Computed values

compound; space group; system; observed; method; remark; result
orthorhombic Pt3KSi; Cmcm; -; -; r2SCAN; -; "ρ_calc 8.65 g/cm³; E_coh per atom 4.82 eV/atom; DOS(E_F) 0.33 per eV per atom"
rhombohedral NaCoC2O6; R-3c; -; -; HSE06; -; calculated smallest valence-to-conduction band separation at the same k-point 4.31 eV
rhombohedral Sr3Cs2Ge2Si6; R-3m; -; -; HSE06; -; calculated bandgap 1.59 eV
rhombohedral Hg3TeI4; R3c; -; -; r2SCAN; -; cell volume per atom 45.0 Å^3/atom
defect chalcopyrite CdGa2S4; I-4; -; hole mass = 0.59 m_e (single crystal, 10 K, analysis of measured exciton spectra); PBEsol; -; "harmonic mean of the directional hole effective masses 0.471 mₑ; Hill-averaged shear modulus G_H 22.82 GPa; Hill-averaged Young's modulus 57.79 GPa; stiffness matrix element C11 60.17 GPa; stiffness matrix element C12 27.13 GPa"
monoclinic Fe2TeSO8F2; C2; -; -; PBE0; not the ground state; net spin moment 0.71 μB per atom
orthorhombic SnCaSr; Pnma; -; -; HSE06 with spin-orbit coupling; -; difference between the minimum direct gap and the fundamental gap (HSE06+SOC) 0.00 eV
scheelite SrWO4; I41/a; -; -; HSE06; -; calculated bandgap 6.05 eV
rock-salt scandium nitride; Fm-3m; uniaxial strain ∥ [001]: -1%; unstrained ScN (Fm-3m): volume = 10.94 Å³/atom (diffraction); PET-OMAD-S (machine-learned potential); -; cell volume per atom 11.1 Å^3/atom
tetragonal K2IF2; I4/mmm; -; -; HSE06; -; calculated smallest valence-to-conduction band separation at the same k-point 2.13 eV
cubic TaCrEu2O6; Pn-3; -; -; r2SCAN+U; -; "maximum local magnetic moment 6.79 μ_B; J_s 1.05 T; absolute value of the spin polarization at E_F 100 %; ferromagnetic stabilization energy relative to the lowest competing magnetic order -48 meV per magnetic atom"
cubic RuFe3Nb4Sb4; P-43m; -; -; PBEsol; -; "ρ_calc 8.880 g/cm³; average nearest-neighbor distance ⟨d_NN⟩ 2.567 Å; a 5.952 Å; mean separation ⟨d⟩ between iron and its 8 closest neighbors 2.563 Å; mean separation ⟨d⟩ between ruthenium and its 8 closest neighbors 2.622 Å"
tetragonal GaZr2; I4/mcm; -; -; r2SCAN; -; out-of-plane (c-axis) ρλ product 9.009 10⁻¹⁶ Ω m²
trigonal Ir3TiTe6; P-31c; -; -; r2SCAN; -; formation enthalpy -0.44 eV/atom
wurtzite InN; P63mc; -; band gap = 0.67 eV; HSE06; -; calculated E_g (direct) 0.718 eV
rhombohedral ScRbS2; R-3m; -; -; PET-OMAD-S (machine-learned potential); -; bulk modulus 51 GPa
rock-salt lithium chloride; Fm-3m; -; shear modulus = 19.23 GPa (rock salt, 295 K, Hill average of single-crystal constants, ultrasonic pulse), Young's modulus = 47.97 GPa (NaCl structure, polycrystal, 298 K, Voigt-Reuss-Hill average of single-crystal constants, from single-crystal elastic constants), C11 = 48.3 GPa (300 K), C12 = 23.1 GPa (single crystal, 295 K), C44 = 24.95 GPa (B1, single crystal, 298 K, adiabatic), Poisson's ratio = 0.245 (298 K); PET-OMAD-S (machine-learned potential); -; "Hill-averaged shear modulus G_H 23.37 GPa; Hill-averaged Young's modulus 57.05 GPa; stiffness matrix element C11 62.24 GPa; stiffness matrix element C12 19.94 GPa; stiffness matrix element C44 24.98 GPa; Poisson's ratio (Voigt–Reuss–Hill average) 0.221"
Cs2RbAuF6; I4/mmm; -; -; HSE06; -; calculated smallest valence-to-conduction band separation at the same k-point 3.07 eV
cubic boron phosphide; Fm-3m; -; BP (F-43m): volume = 11.77 Å³/atom (diffraction); MS2; -; cell volume per atom 9.8 Å^3/atom
luzonite Cu3AsS4; -; -; Cu3AsS4 (Pmn21): volume = 18.37 Å³/atom (diffraction); PBE; -; cell volume per atom 18.8 Å^3/atom
orthorhombic Ag2MgSb; Cmcm; -; -; PBEsol; -; formation enthalpy -0.17 eV/atom
CsCl-type PtZr; -; -; volume = 18.13 Å³/atom (diffraction); r2SCAN; -; cell volume per atom 18.7 Å^3/atom
beta-SnF2; P212121; -; -; r2SCAN; -; "ω_max(Γ) without LO-TO splitting 454 1/cm; phonon frequency ω of the strongest Raman-active mode with 120 < ω < 400 cm⁻¹ 371 1/cm; Raman efficiency of the most intense line between 120 and 400 cm⁻¹ 93.8 10⁻⁹ per cm and steradian; total Raman scattering efficiency in the 120–400 cm⁻¹ range (excluding LO modes) 139.5 10⁻⁹ per cm and steradian; integrated intensity of the strongest Raman peak between 120 and 400 cm⁻¹ relative to the whole spectrum 28 %"
orthorhombic Au2BaP4; Fddd; -; -; r2SCAN+rVV10; -; "ρ_calc 6.86 g/cm³; formation energy ΔE_cp relative to the most competing phases -31 meV/atom; E_coh per atom 4.00 eV/atom"